When Zr2InC MAX phase is calculated with GGA-PBEsol, the lattice constant a is 3.330 Å, the lattice constant c is 14.93 Å, the density is 7.165 g/cm³, the mean distance to the nearest neighbour is 2.500 Å and the shortest distance between two atoms is 2.282 Å. In the lab, it shows a = 3.349 Å (powder, X-ray diffraction) and a density of 7.1 g/cm³.